HoPO4 (tetragonal, I41/amd, 24 atoms per cell) | lab-measured | volume of the unit cell 285.4 Å³, or 11.89 Å³ per atom
CsPrZnTe3 (Cmcm, 24 atoms per cell, 153 K, diffraction) | lab-measured | volume of the unit cell 891.6 Å³, or 37.15 Å³ per atom
LiCoO2 (R-3m, hexagonal axes, Z = 3, powder, hydrothermal, 200 C, 150 nm platelets, XRD) | lab-measured | volume of the unit cell 96.23 Å³, or 8.02 Å³ per atom
La3GaBr3 (Pm-3m, 7 atoms per cell, diffraction) | lab-measured | volume of the unit cell 224.2 Å³, or 32.03 Å³ per atom
CoFe2O4 (Fd-3m, Z = 8) | lab-measured | volume of the unit cell 591 Å³, or 10.55 Å³ per atom
GaPO4 (low-quartz, P3121, 18 atoms per cell) | lab-measured | volume of the unit cell 229.3 Å³, or 12.74 Å³ per atom
Pr5Ga3 (P4/ncc, Z = 4, diffraction) | lab-measured | volume of the unit cell 913.9 Å³, or 28.56 Å³ per atom
KCdSb (tetragonal, P4/nmm, 6 atoms per cell, powder XRD) | lab-measured | volume of the unit cell 188.9 Å³, or 31.49 Å³ per atom
SmScSi (I4/mmm, Z = 4, diffraction) | lab-measured | volume of the unit cell 281.7 Å³, or 23.48 Å³ per atom
KAs (P212121, 16 atoms per cell, diffraction) | lab-measured | volume of the unit cell 545.7 Å³, or 34.11 Å³ per atom
LaSb (NaCl type, Fm-3m, Z = 4, single crystal, 298 K) | lab-measured | volume of the unit cell 274.5 Å³, or 34.31 Å³ per atom
Cu2ZnSnS4 (kesterite, I-42m, Z = 2, powder, X-ray diffraction) | lab-measured | volume of the unit cell 319.5 Å³, or 19.97 Å³ per atom
Au (fcc, Fm-3m, 4 atoms per cell, 298 K) | lab-measured | volume of the unit cell 67.82 Å³, or 16.95 Å³ per atom
CuAu (P4/mmm, Z = 1, diffraction) | lab-measured | volume of the unit cell 29.11 Å³, or 14.56 Å³ per atom
HfVSi (PbFCl type, P4/nmm, 6 atoms per cell) | lab-measured | volume of the unit cell 95.68 Å³, or 15.95 Å³ per atom
SnSe (orthorhombic layered, Pnma, 8 atoms per cell) | lab-measured | volume of the unit cell 216.2 Å³, or 27.03 Å³ per atom
VSnRh2 (I4/mmm, Z = 2, diffraction) | lab-measured | volume of the unit cell 120.3 Å³, or 15.04 Å³ per atom
H8C5N6O (P21/c, 80 atoms per cell, 123 K, diffraction) | lab-measured | volume of the unit cell 811.5 Å³, or 10.14 Å³ per atom
ZrCo2 (C15, Fd-3m, Z = 8) | lab-measured | volume of the unit cell 328.5 Å³, or 13.69 Å³ per atom
H5C2N4Cl (P21/c, Z = 4, 293 K, diffraction) | lab-measured | volume of the unit cell 535.1 Å³, or 11.15 Å³ per atom
LaNiIn (P-62m, 9 atoms per cell) | lab-measured | volume of the unit cell 202.1 Å³, or 22.45 Å³ per atom
ScP (Fm-3m, Z = 4, diffraction) | lab-measured | volume of the unit cell 149.9 Å³, or 18.74 Å³ per atom
Ag2MoI4O14 (C2/c, Z = 4, 293 K, diffraction) | lab-measured | volume of the unit cell 1243 Å³, or 14.80 Å³ per atom
YAlCu (P-62m, 9 atoms per cell, polycrystal, X-ray powder diffraction) | lab-measured | volume of the unit cell 173.2 Å³, or 19.24 Å³ per atom
Hg3SO6 (P31, 30 atoms per cell, diffraction) | lab-measured | volume of the unit cell 431 Å³, or 14.37 Å³ per atom
MgPo (P63/mmc, Z = 2) | lab-measured | volume of the unit cell 115.7 Å³, or 28.93 Å³ per atom
CuH10C2N2Cl2O2 (P-1, Z = 1, 150 K, diffraction) | lab-measured | volume of the unit cell 182.3 Å³, or 9.59 Å³ per atom
BaPH2CO5 (C2/c, Z = 8, 120 K, diffraction) | lab-measured | volume of the unit cell 986.1 Å³, or 12.33 Å³ per atom
Ta3Ge (low-temperature, Ti3P type, P42/n, Z = 8) | lab-measured | volume of the unit cell 551.6 Å³, or 17.24 Å³ per atom
Cr (cubic, Im-3m, 2 atoms per cell, unreacted Cr layer in SiC/Cr/SiC diffusion bond, X-ray diffraction) | lab-measured | volume of the unit cell 23.91 Å³, or 11.96 Å³ per atom
GaF3 (R-3c, hexagonal axes, Z = 6, 293 K, diffraction) | lab-measured | volume of the unit cell 282.6 Å³, or 11.77 Å³ per atom
KVSO6 (P212121, 36 atoms per cell, powder, neutron and X-ray diffraction) | lab-measured | volume of the unit cell 502.4 Å³, or 13.95 Å³ per atom